Calculated properties

## trigonal TlMnAsI6 (P312, #149), (11-20) surface, 11.0 Å film
DFT (PBEsol) results
magnetization M: 0.56 μB per atom

## C8H6N2S6 (P21/c), at 0.5 GPa
r2SCAN meta-GGA results
calculated bandgap energy: 0.67 eV

## rhombohedral Rb2BaMnI6 (R-3, #148)
r2SCAN+U+rVV10 results
energy above the convex hull: 66 meV per atom
mass density: 4.13 g/cm3
formation energy with SOC: -1.494 eV atom⁻¹

## rhombohedral HgZnO2 (R-3m, #166)
r2SCAN meta-GGA results
size of the O NMR quadrupolar coupling CQ: 7.71 MHz
highest O NQR frequency: 2.31 MHz

## orthorhombic La3NbO7 (C222_1, #20)
r2SCAN meta-GGA results
O 2p electron count per atom (filled states): 4.8
oxygen 2p band centre (filled states only, valence band top at zero): -1.64 eV

## trigonal CaMg2S3 (P-3m1, #164)
r2SCAN with spin–orbit coupling results
valence-band ΔSO: 0.090 eV
magnitude of the valence-band spin splitting: 0.00 meV
α (VB spin splitting): 0.00 eV Å
SOC-induced conduction-band spin splitting: 0.00 meV
conduction-band spin-splitting coefficient α: 0.00 eV Å

## tetragonal CdHg2Zn2Se5 (I-4m2, #119)
PET-OMAD-S (machine-learned potential) results
bulk modulus K: 55 GPa

## Zr3Pd2In3 (P-62m)
r2SCAN meta-GGA results
Zr-site Vzz: 5.79 ×10²¹ V/m²
asymmetry parameter of the electric field gradient at Zr: 0.15
size of the Zr NMR quadrupolar coupling CQ: 24.6 MHz
highest Zr NQR frequency: 7.35 MHz
Pd-site Vzz: 5.33 ×10²¹ V/m²
asymmetry parameter of the electric field gradient at Pd: 0.00

## monoclinic Mg2CdTe3 (Cc, #9), H interstitial (H_{i})
r2SCAN+rVV10 with HSE06 band edges results
(+/−) thermodynamic transition level above the valence band edge: 1.25 eV
(+/−) thermodynamic transition level below the conduction band edge: 1.46 eV

## monoclinic C15H18N4O3 (P2_1, #4)
HSE06 hybrid DFT results
calculated bandgap energy: 4.36 eV

## tetragonal V2Re (I4/mmm, #139)
r2SCAN meta-GGA results
interband ε2 at 3 eV: 23
interband ε2 at 5 eV: 15

## hexagonal Ga(IO3)3 (P6_3, #173)
r2SCAN meta-GGA results
calculated bandgap energy: 3.96 eV
experimental value: band gap 3.94 eV (powder, optical measurement)